First-principles data

Q: What does r²SCAN give for KBi2SbO6 (space group R3)?
A: The high-frequency dielectric constant ε_∞ is 4.46, the frequency of the lowest-lying optic mode at the zone centre is 71 1/cm, the highest zone-centre phonon wavenumber with the longitudinal-optical (LO) correction is 735 1/cm and the average frequency of the IR-active modes is 108 1/cm.

Q: What does r²SCAN give for cadmium telluride (CdTe) (space group P6422)?
A: The high-frequency dielectric constant ε_∞ is 9.92.
Experiment gives CdTe (phase not stated) an electronic permittivity of 7.2 (80 K).

Task: estimate the r²SCAN result for Li3TlCl6 (space group P-31c).
Answer: high-frequency dielectric constant ε_∞ 3.35

Task: estimate the r²SCAN result for CsAgHfS3 (space group Cmcm).
Answer: high-frequency dielectric constant ε_∞ 6.24

Q: What does r²SCAN give for KLaSiS4 (space group P21)?
A: The high-frequency dielectric constant ε_∞ is 4.26, the frequency of the lowest-lying optic mode at the zone centre is 66 1/cm, the highest zone-centre phonon wavenumber with the longitudinal-optical (LO) correction is 589 1/cm and the average frequency of the IR-active modes is 98 1/cm.

Q: What does r²SCAN give for Na2ZrSe3 (space group C2/m)?
A: The high-frequency dielectric constant ε_∞ is 6.60.

Task: estimate the r²SCAN result for rhombohedral CsGeBr3 (space group R3m).
Answer: high-frequency dielectric constant ε_∞ 5.07

Task: estimate the LDA result for tin sesquioxide (Sn2O3) (space group Pmn21).
Answer: high-frequency dielectric constant ε_∞ 6.34, frequency of the lowest-lying optic mode at the zone centre 65 1/cm, highest zone-centre phonon wavenumber with the longitudinal-optical (LO) correction 739 1/cm and total bandwidth of hyperbolic dispersion 373 1/cm

Q: What does r²SCAN give for α-lithium gallate?
A: The high-frequency dielectric constant ε_∞ is 3.46, the lowest optical phonon frequency is 213 1/cm, the highest zone-centre phonon wavenumber with the longitudinal-optical (LO) correction is 681 1/cm and the inverse effective dielectric constant (1/ε_∞ − 1/ε_0) is 0.223.
Measurements on LiGaO2 (Pna21) find an electronic permittivity of 3.027 (along a, ellipsometry).

Q: What does r²SCAN give for potassium cyanate (KOCN) (space group Ima2)?
A: The high-frequency dielectric constant ε_∞ is 2.29, the frequency of the lowest-lying optic mode at the zone centre is 99 1/cm and the highest zone-centre phonon wavenumber with the longitudinal-optical (LO) correction is 2255 1/cm.

Q: What does r²SCAN give for TaO2(ClO2) (space group P2)?
A: The high-frequency dielectric constant ε_∞ is 4.07.

Q: What does r²SCAN give for Tl2ThSnTe4 (space group P2/c)?
A: The high-frequency dielectric constant ε_∞ is 12.32.